hexagonal K3O7Si2Yb in P6_3/mcm by DFT (r2SCAN) => formation energy per atom -2.86 eV per atom
tetragonal O2Tc in P4_2/mnm by DFT (r2SCAN) => formation energy per atom -1.68 eV per atom; vs measured: O2Tc (P21/c): formation enthalpy = -434.3 kJ/mol, or -1.5 eV/atom (298 K)
Mg2Mo3O8 in P63mc by LAK (remark: doubtful: it includes the strain energy of another functional's geometry) => formation energy per atom -2.44 eV per atom
hexagonal B2Co3Sm in P6/mmm by MACE-MPA-0 (machine-learned potential) => formation energy per atom -0.42 eV per atom
Ba4ZnO in Immm by DFT (r2SCAN) => formation energy per atom -0.89 eV per atom
triclinic O4VW in P-1 by HSEsol => formation energy per atom -2.40 eV per atom
tetragonal CeLi2O2PrTe2 in P4mm by DFT (r2SCAN) => formation energy per atom -2.42 eV per atom
monoclinic AlGa3NPSb2 in Pm by MACE-MPA-0 (machine-learned potential) (remark: doubtful: it relaxed to a cell whose proportions differ from the given one's by over 8%) => formation energy per atom -0.21 eV per atom
L12 AuCu3 by HSE06+D3 => formation energy per atom -0.06 eV per atom; vs measured: formation enthalpy = -28.45 kJ/mol, or -0.07372 eV/atom (quoted from Orr)
HgCr2S4 in Fd-3m by DFT (PBEsol) => formation energy per atom -0.58 eV per atom
Rb2AsCl3F2 in P-1 by r2SCAN+rVV10 => formation energy per atom -2.12 eV per atom
tetragonal AsNa10O8PTe2 in P-4m2 by DFT (r2SCAN) => formation energy per atom -1.81 eV per atom
AgCl6Cs2In double perovskite by optB86b-vdW => formation energy per atom -1.60 eV per atom
MgCdSe2 in Pna21 by DFT (r2SCAN) => formation energy per atom -1.12 eV per atom
rhombohedral EuO4Pa in R-3m by DFT (r2SCAN) => formation energy per atom -3.75 eV per atom
orthorhombic Br3Mo in Pmmn by r2SCAN+D4 => formation energy per atom -0.78 eV per atom; vs measured: Br3Mo (phase not stated): formation enthalpy = -284 kJ/mol (298 K)
rhombohedral AlFe2Ga3O8 in R-3m by DFT (PBEsol) (remark: not the ground state) => formation energy per atom -1.82 eV per atom
monoclinic Ag2O7P2 in C2/c by DFT (r2SCAN) => formation energy per atom -1.57 eV per atom
Sm3Pd8Sb4 in Fm-3m by DFT (r2SCAN) => formation energy per atom -0.89 eV per atom
triclinic Bi15O48SrTi12 in P1 by DFT (r2SCAN) => formation energy per atom -2.33 eV per atom
triclinic Ag2CuO4Se in P-1 by r2SCAN+rVV10 => formation energy per atom -0.60 eV per atom
tetragonal Ag2ScY in P4/mmm by DFT (r2SCAN) => formation energy per atom -0.29 eV per atom
tetragonal HfInN2 in P4/nmm, superlattice with a 2 + 2 repeat by DFT (PBEsol) => formation energy per atom -0.77 eV per atom
orthorhombic Au6In3Nb2Ta in Cmmm by hybrid DFT (HSE06) => formation energy per atom -0.12 eV per atom
La3GaC in Pm-3m by hybrid DFT (HSE06) => formation energy per atom -0.34 eV per atom
monoclinic N6NbNp3U2 in C2/m by DFT (r2SCAN) => formation energy per atom -1.52 eV per atom
monoclinic Cd2In2Te5 in C2 by r2SCAN+rVV10 => formation energy per atom -0.47 eV per atom
tetragonal HfLaRh in P4/nmm by DFT (r2SCAN) => formation energy per atom -0.64 eV per atom
cubic O5Rb2Ti2 in P-43m by DFT (r2SCAN) => formation energy per atom -2.77 eV per atom
orthorhombic BaO3Th in Pnma by r2SCAN+U => formation energy per atom -3.72 eV per atom
Ni2AuAgIn2 in Amm2 by revTPSS (remark: doubtful: it includes the strain energy of another functional's geometry) => formation energy per atom -0.03 eV per atom
monoclinic B2CMn2Y2 in C2/m by DFT (r2SCAN) => formation energy per atom -0.40 eV per atom